{"compound": "Sc2W2BC2", "space_group": "P1", "system": "+1.6% biaxial strain in the (001) plane", "method": "HSE06 hybrid DFT", "near-Fermi-level density of states (DOS, window half-width ≈ 0.4 eV) [states/eV per atom]": 0.326, "ΔE vs. the undeformed cell [meV per atom]": 8.626, "avg. in-plane stress (+ = tension) [GPa]": 6.355}
{"compound": "CuGeAsS", "space_group": "R3m", "system": "Mg on Cu's site", "method": "r2SCAN with HSE06 band edges", "transition level ε(+1/0) measured from the VBM [eV]": 0.37, "transition level ε(+1/0) measured down from the CBM [eV]": 0.02}
{"compound": "AgPd2(PO4)2", "space_group": "Fddd, No. 70", "method": "r2SCAN meta-GGA", "shear modulus of elasticity [GPa]": 48.5, "E [GPa]": 124, "Poisson coefficient": 0.27, "calculated density [g cm⁻³]": 5.51, "bulk modulus B [GPa]": 88.1, "Ranganathan–Ostoja-Starzewski anisotropy index": 0.41}
{"compound": "InGaZnO4", "space_group": "P2/m", "system": "Al on Zn's site next to Sn on In's site, an ordered alloy", "method": "HSE06 hybrid DFT", "total magnetisation (charge state +2) [Bohr magnetons]": 0}
{"compound": "Sc5Ru4Cd", "space_group": "P4/mmm, No. 123", "method": "r2SCAN meta-GGA", "ratio of absorption cross-section to particle volume for a small sphere suspended in water at wavelengths of 400 to 700 nm [μm²/μm³]": 15, "ratio of absorption cross-section to particle volume for a small sphere suspended in water at wavelengths of 700 to 1350 nm [μm²/μm³]": 9.4}
{"compound": "scheelite SrWO4", "system": "temperature: 300", "experiment": "thermal conductivity 3.133 W/(m K) (in the basal plane, 303.15 K, laser flash diffusivity with DSC specific heat)", "method": "HSE06 hybrid DFT", "largest principal value of the lattice thermal conductivity tensor at 300 K (HSE06) [W/m-K]": 2.61, "average lattice thermal conductivity without isotope scattering at 300 K from the Boltzmann transport equation using HSE06 [W/m-K]": 2.61, "4-phonon scattering normalised by total scattering for heat-transporting modes at 300 K (phonon Boltzmann equation, HSE06 hybrid DFT) [%]": 7.6, "phonon mean-free-path at a normalised accumulated thermal conductivity of 0.5 at 300 K (Peierls–Boltzmann equation, HSE06) [nm]": 15.0, "κL along a at 300 K (HSE06, BTE) [W/m-K]": 2.61, "BTE-calculated LTC along the b axis at 300 K using HSE06 [W/m-K]": 2.61}
{"compound": "chalcopyrite BeSnAs2", "space_group": "I-42d", "method": "r2SCAN shifted to the HSE06 gap", "computed absorption onset energy minus bandgap [eV]": 0.44, "lowest photon energy with direct absorption coefficient α_dir ≥ 10 μm⁻¹ [eV]": 2.41, "α_direct at λ = 589 nm [per μm]": 3.7, "ideal PCE at 0.5 μm absorber thickness (direct transitions only) [%]": 19.2}
{"compound": "In4HfO8", "space_group": "C2/m, No. 12", "method": "r2SCAN meta-GGA", "atomic volume [Å³/atom]": 14.7}
{"compound": "rock-salt CdS", "experiment": "CdS (F-43m): volume 24.81 Å³/atom (diffraction)", "method": "DFT (PBEsol)", "atomic volume [Å³/atom]": 19.7}
{"compound": "C3H9B3Cl9N3Si3", "space_group": "R3c", "method": "r2SCAN+rVV10", "main component Vzz of the EFG tensor at Si [×10²¹ V/m²]": -6.01, "electric field gradient asymmetry η at the silicon nucleus": 0.05, "main component Vzz of the EFG tensor at B [×10²¹ V/m²]": 3.10, "electric field gradient asymmetry η at the boron nucleus": 0.02, "magnitude of e²qQ/h at the B site [MHz]": 3.04, "maximum boron nuclear quadrupole resonance (NQR) frequency [MHz]": 1.52}
{"compound": "hexagonal BaTiO3", "experiment": "BaTiO3 (P4mm): electron mass 6.5 m_e, electron mass 6.5 m_e (n-type)", "method": "r2SCAN meta-GGA", "me* in the ab plane [m_e]": 0.82, "electron mass parallel to the c-axis [m_e]": 0.95}
{"compound": "Ba2IrCu", "space_group": "R3m", "method": "r2SCAN meta-GGA", "near-Fermi-level density of states (DOS, window half-width ≈ 0.2 eV) [states/eV per atom]": 0.477, "mean Fermi velocity ⟨vF⟩ [10⁵ m/s]": 2.977, "polarization-averaged intraband plasma energy [eV]": 2.127, "Drude plasma frequency for light polarized in the basal plane [eV]": 1.855, "Drude plasma frequency for light polarized along c [eV]": 2.586, "directionally averaged resistivity–mean free path product [10⁻¹⁶ Ω m²]": 48.38}
{"compound": "ZnGaAl14", "space_group": "Amm2, No. 38", "method": "r2SCAN meta-GGA", "density of electronic states at εF [per eV per atom]": 0.37}
{"compound": "VRu2Pt", "space_group": "P4/mmm, No. 123", "method": "r2SCAN meta-GGA", "ρλ product along the least favorable axis [×10⁻¹⁶ Ω m²]": 9.06}
{"compound": "Sr2CaAuN", "space_group": "P4/mmm, No. 123", "method": "r2SCAN+rVV10", "remark": "metallic, and in good metals electrons carry most of the heat", "B/G ratio": 1.86, "P-wave velocity VP [km s⁻¹]": 3.96, "transverse acoustic velocity [km s⁻¹]": 2.22, "mean sound velocity vm [km s⁻¹]": 2.47, "θD [K]": 250, "glass limit of κ_lat [W/m-K]": 0.54}
{"compound": "BiTeI", "space_group": "P3m1, No. 156", "method": "r2SCAN + spin-orbit coupling", "remark": "The undoped crystal's own electrons and holes change the coefficient by 10 μV/K or more up to 10¹⁹ per cm³ at 600 K and up to 10¹⁹ at 900 K, and the second set's often at heavier doping and lower temperature too. Those values, of which some even have their sign reversed, hang on the gap, and on giving electrons and holes the same relaxation time. r2SCAN usually makes a gap too narrow. HSE06 gives these bands a gap of 0.44 eV", "intrinsic a-axis conductivity per unit relaxation time (σa/τ) at T = 300 K [×10¹⁸ per Ω m s]": 0.0027, "intrinsic a-axis conductivity per unit relaxation time (σa/τ) at T = 600 K [×10¹⁸ per Ω m s]": 0.19, "intrinsic a-axis conductivity per unit relaxation time (σa/τ) at T = 900 K [×10¹⁸ per Ω m s]": 1.0, "σc/τ (undoped, 300 K) [×10¹⁸ per Ω m s]": 0.00070, "σc/τ (undoped, 600 K) [×10¹⁸ per Ω m s]": 0.045, "σc/τ (undoped, 900 K) [×10¹⁸ per Ω m s]": 0.22}
{"compound": "Hf3Co4Zn", "space_group": "R-3m", "method": "PBEsol+DMFT", "highest long-lived on-site d-electron moment in the paramagnetic (PM) phase [Bohr magnetons]": 0.462, "maximum instantaneous local moment of a d shell [Bohr magnetons]": 1.472, "quasiparticle mass enhancement": 1.697}
{"compound": "KLiO", "space_group": "Cmce, No. 64", "method": "GW (G0W0 from PBE)", "computed band gap [eV]": 4.14}
{"compound": "Pt2Sn3", "space_group": "P63/mmc", "method": "r2SCAN meta-GGA", "remark": "without LO-TO splitting", "highest phonon wavenumber at q = 0 (without LO–TO splitting) [cm^-1]": 172}
{"compound": "AlB2-type TiB2", "space_group": "P6/mmm", "system": "-1.5% uniaxial strain along [11-20]", "method": "CHGNet 0.3.0 (machine-learned potential)", "ΔE vs. the undeformed cell [meV per atom]": 1.068, "applied uniaxial stress (σ > 0 for tension) [GPa]": -2.924}
{"compound": "MoCrRhIr", "space_group": "Pmmm", "method": "r2SCAN meta-GGA", "Js [T]": 0.33, "P(EF) [%]": -39}
{"compound": "Sn2(SO4)3", "space_group": "R-3, No. 148", "method": "r2SCAN meta-GGA", "me* in the ab plane [m_e]": 3.2, "electron mass parallel to the c-axis [m_e]": 34}
{"compound": "Ba2Pt6GeSi", "space_group": "C2/m, No. 12", "method": "r2SCAN meta-GGA", "first-neighbor distance r(Pt–Si) [Å]": 2.42, "first-neighbor distance r(Pt–Ge) [Å]": 2.53, "first-neighbor distance r(Ba–Pt) [Å]": 3.16}
{"compound": "Ta3FeN", "space_group": "Cmcm, No. 63", "method": "r2SCAN + spin-orbit coupling", "orbital moment per Fe atom (M ∥ a) [Bohr magnetons]": 0.093, "μ_orb of Fe (spins ∥ b) [Bohr magnetons]": 0.096}